Computed values

Crystal	Space group	System	Functional	Result	experiment
hexagonal Dy₂Ni₂As	P6₃/mmc, No. 194	-	PET-OMat, quasi-harmonic to first order, at constant pressure, on a structure that the potential relaxed and DFT didn't	heat capacity at constant pressure at 300 K by a learned potential 121.0 J/(mol K)	-
tetragonal KIr₂Te₂	I4/mmm, No. 139	element: Te	a learned potential, harmonic, at constant volume, on a structure that the potential relaxed and DFT didn't	harmonic heat capacity at 298 K by a learned potential 120.5 J/(mol K)	-
α-Ti₂Be₁₇	-	-	PBEsol, quasi-harmonic to first order, at constant pressure, with the electrons' part, if any	Cp at 300 K (PBEsol) 312 J/(mol K)	-
trigonal NaLi₂Br₃	P3̄m1, No. 164	-	r2SCAN, quasi-harmonic to first order, at constant pressure	r2SCAN isobaric heat capacity at 300 K 159.0 J/(mol K)	-
Sr2Pd3Ge4	Cmcm	-	a learned potential, quasi-harmonic to first order, at constant pressure, on a structure that the potential relaxed and DFT didn't	heat capacity at constant pressure at 300 K by a learned potential 221.4 J/(mol K)	-
orthorhombic vanadium(V) oxyfluoride (VOF3)	Imm2, No. 44	-	r2SCAN+D4, harmonic, at constant volume	r²SCAN-calculated harmonic lattice heat capacity Cv at 298 K 95.5 J/(mol K)	-
monoclinic Bi₂TeO₆	P2₁/c, No. 14	-	a learned potential, harmonic, on a structure that the potential relaxed and DFT didn't	MLIP ratio of the top to the bottom of the first phonon gap (1 if gapless) 1.07; MLIP zero-point energy E_ZPE 62.4 meV per atom; vibrational contribution to the entropy at T = 298 K (ML potential) 203.4 J/(mol K)	-
cubic Ti₃Sb	-	double counting: fixed, kelvin: 600	PBEsol+DMFT at 600 K with a fixed double counting	relative DMFT spectral weight of the magnetic ions at the poorer gap edge (taken as 0 for no gap or a gap set by a wide band) 0.0 %; electronic heat capacity coefficient by DMFT 23.2 mJ/(mol K²)	-
monoclinic Li₂CdF₄	C2/m, No. 12	-	PBEsol, harmonic, at constant volume	constant-volume heat capacity at 298 K (PBEsol, harmonic approximation) 148.4 J/(mol K)	-
chalcopyrite cadmium tin phosphide (CdSnP2)	I4̄2d, No. 122	-	PET-MAD, harmonic, on a structure that the potential relaxed and DFT didn't	MLIP ratio of the top to the bottom of the first phonon gap (1 if gapless) 1.53; MLIP zero-point energy E_ZPE 35.9 meV per atom; vibrational contribution to the entropy at T = 298 K (ML potential) 134.0 J/(mol K)	standard entropy 150.7 J/(mol K)
ZrNi2Si2	I4/mmm	-	PET-OMAD-S (machine-learned potential)	lowest zone-center optical phonon frequency (negative if imaginary) 164.6 1/cm; mean coefficient of linear thermal expansion at T = 300 K 9.365 10⁻⁶/K; Grüneisen coefficient at a temperature of 300 K 1.722; CP(T = 300 K) 110.55 J/(mol K); S_298.15 127.15 J/(mol K)	-
orthorhombic MoGaB	Cmcm, No. 63	-	a learned potential, quasi-harmonic to first order, at constant pressure, on a structure that the potential relaxed and DFT didn't	heat capacity at constant pressure at 300 K by a learned potential 61.5 J/(mol K)	-
spinel cobalt orthotitanate (Co2TiO4)	Fd3̄m, No. 227	-	PET-OMat, harmonic, on a structure that the potential relaxed and DFT didn't	MLIP ratio of the top to the bottom of the first phonon gap (1 if gapless) 1.27; MLIP zero-point energy E_ZPE 61.9 meV per atom; vibrational contribution to the entropy at T = 298 K (ML potential) 137.2 J/(mol K)	-
BaSiF6	R-3m	-	PBEsol	lowest zone-center optical phonon frequency (negative if imaginary) 11.45 1/cm; mean coefficient of linear thermal expansion at T = 300 K 19.31 10⁻⁶/K; basal-plane linear expansion coefficient α⊥ at 300 K 15.32 10⁻⁶/K; linear thermal expansion coefficient parallel to the c axis at 300 K 27.28 10⁻⁶/K; Grüneisen coefficient at a temperature of 300 K 1.410; CP(T = 300 K) 159.68 J/(mol K)	-
tetragonal LiIrSb	P4/nmm, No. 129	element: Sb	PBEsol, harmonic	ω_upper/ω_lower for the first phonon band gap (PBEsol, 1 if none) 1.13; ZPE (PBEsol) 36.6 meV per atom; harmonic lattice entropy at 298 K from PBEsol phonons 96.6 J/(mol K); average Sb vibrational frequency (PBEsol) 138 1/cm; antimony mean force constant ⟨F⟩ calculated with PBEsol 160 N/m; DFT-PBEsol per-axis ⟨u²⟩^(1/2) of Sb at T = 0 K 0.0362 Å	-
monoclinic BaSrSnO₄	C2/m, No. 12	-	a learned potential, harmonic, at constant volume, on a structure that the potential relaxed and DFT didn't	harmonic heat capacity at 298 K by a learned potential 145.6 J/(mol K)	-
hexagonal U₂W	P6/mmm, No. 191	-	PET-OMat, harmonic (on a structure that the potential relaxed and DFT didn't)	MLIP ratio of the top to the bottom of the first phonon gap (1 if gapless) 1; MLIP zero-point energy E_ZPE 20.5 meV per atom; vibrational contribution to the entropy at T = 298 K (ML potential) 126.9 J/(mol K); harmonic heat capacity at 298 K by a learned potential 72.9 J/(mol K)	-
tetragonal CaRh₂Si₂	I4/mmm, No. 139	-	PBEsol	lowest zone-center optical phonon frequency (negative if imaginary) 173.9 1/cm; mean coefficient of linear thermal expansion at T = 300 K 8.385 10⁻⁶/K; Grüneisen coefficient at a temperature of 300 K 1.480; CP(T = 300 K) 112.80 J/(mol K); S_298.15 128.10 J/(mol K)	-
monoclinic Cs₃InGa₂S₆	C2/c, No. 15	-	a learned potential, harmonic, at constant volume, on a structure that the potential relaxed and DFT didn't	harmonic heat capacity at 298 K by a learned potential 277 J/(mol K)	-
trigonal divanadium carbide (V2C)	P3̄m1, No. 164	-	PBEsol	lowest zone-center optical phonon frequency (negative if imaginary) 227.2 1/cm; mean coefficient of linear thermal expansion at T = 300 K 4.946 10⁻⁶/K; basal-plane linear expansion coefficient α⊥ at 300 K 5.708 10⁻⁶/K; linear thermal expansion coefficient parallel to the c axis at 300 K 3.422 10⁻⁶/K; Grüneisen coefficient at a temperature of 300 K 1.218; CP(T = 300 K) 55.56 J/(mol K)	V2C (α, Pbcn): heat capacity 55.9 J/(mol K) (298.15 K)
rhombohedral InGaPAs	R3m, No. 160	-	PBEsol	S_298.15 129.92 J/(mol K)	-
wolframite-type scandium tantalate (ScTaO4)	-	-	PET-MAD corrected by r2SCAN, by thermodynamic integration	Tm 2002 K; enthalpy of fusion from a DFT-corrected potential 122.4 kJ/mol; volume change on melting (DFT-corrected potential) 11.1 %	melting point 2300 °C
rock-salt thallium(I) chloride (TlCl)	-	-	LDA	mean coefficient of linear thermal expansion at T = 300 K 24.58 10⁻⁶/K; Grüneisen coefficient at a temperature of 300 K 1.615; CP(T = 300 K) 50.86 J/(mol K); S_298.15 107.04 J/(mol K)	TlCl (CsCl type, Pm-3m): Grüneisen parameter 2.455 (300 K); TlCl (Pm-3m): linear thermal expansion coefficient 53 10⁻⁶/K (293 to 333 K), heat capacity 52.2 J/(mol K) (273 K), standard entropy 108.4 J/(mol K) (298.15 K)
monoclinic LiAlSi₃O₈	Pc, No. 7	element: Li	a learned potential, harmonic, at constant volume, on a structure that the potential relaxed and DFT didn't	harmonic heat capacity at 298 K by a learned potential 199 J/(mol K)	-
hexagonal sodium zinc antimonide (NaZnSb)	P6₃/mmc, No. 194	element: Na	r2SCAN, harmonic, at constant volume	r²SCAN-calculated harmonic lattice heat capacity Cv at 298 K 72.3 J/(mol K)	-
orthorhombic YNiAl₂	Cmcm, No. 63	-	PBEsol, quasi-harmonic to first order, at constant pressure, with the electrons' part, if any	Cp at 300 K (PBEsol) 93.2 J/(mol K)	-
AlB2-type titanium diboride (TiB2)	-	-	PBEsol	lowest zone-center optical phonon frequency (negative if imaginary) 525.4 1/cm; mean coefficient of linear thermal expansion at T = 300 K 4.646 10⁻⁶/K; basal-plane linear expansion coefficient α⊥ at 300 K 3.498 10⁻⁶/K; linear thermal expansion coefficient parallel to the c axis at 300 K 6.943 10⁻⁶/K; Grüneisen coefficient at a temperature of 300 K 1.277; CP(T = 300 K) 43.71 J/(mol K)	linear thermal expansion coefficient 8.1 10⁻⁶/K (commercial ceramic), linear thermal expansion coefficient 6.63 10⁻⁶/K (polycrystal, in the basal plane, 298 to 1023 K, high-temperature X-ray diffraction), linear thermal expansion coefficient 8.6 10⁻⁶/K (hexagonal, along c, 298 to 1273 K), heat capacity 42.87 J/(mol K) (polycrystal, 293 K, evaluated fit to published specific heat data)
orthorhombic Th₂Pd₃Ge₄	Cmcm, No. 63	-	PBEsol, quasi-harmonic to first order, at constant pressure, with the electrons' part, if any	Cp at 300 K (PBEsol) 221.4 J/(mol K)	-
orthorhombic LiMnCrO₄	Imma, No. 74	-	PBEsol, harmonic, at constant volume	constant-volume heat capacity at 298 K (PBEsol, harmonic approximation) 123.9 J/(mol K)	-
KI	Fm-3m	-	PET-OMAD-S (machine-learned potential)	mean coefficient of linear thermal expansion at T = 300 K 38.90 10⁻⁶/K; Grüneisen coefficient at a temperature of 300 K 1.450; CP(T = 300 K) 51.86 J/(mol K); S_298.15 109.86 J/(mol K)	linear thermal expansion coefficient 43 10⁻⁶/K (313 K), Grüneisen parameter 1.54 (NaCl structure, from thermal data), heat capacity 52.9 J/(mol K) (298 K), standard entropy 106.3 J/(mol K) (298.15 K)
tetragonal Li₃UO₄	I4/mmm, No. 139	-	harmonic phonons (r2SCAN+U, with PBE+U's Born charges)	r2SCAN+U top-to-bottom frequency ratio of the first phonon gap (1 if gapless) 1.08; r2SCAN+U ZPE 58.6 meV per atom; vibrational entropy at 298 K (r2SCAN+U) 168.0 J/(mol K); phonon heat capacity at 298 K in the harmonic approximation (r2SCAN+U) 161.6 J/(mol K)	-
monoclinic Cs₂AgTaS₄	C2, No. 5	-	PET-MAD, harmonic, on a structure that the potential relaxed and DFT didn't	MLIP ratio of the top to the bottom of the first phonon gap (1 if gapless) 1.23; MLIP zero-point energy E_ZPE 28.7 meV per atom; vibrational contribution to the entropy at T = 298 K (ML potential) 340.8 J/(mol K)	-